Simulation summary

Crystal; Space group; Theory; Mn²⁺ emission energy [eV]
MgS5Zn4; I-4m2, No. 119; a hybrid's calculation of manganese's light (HSE06 ΔSCF on r2SCAN+U's structure, scaled to measurement); 2.12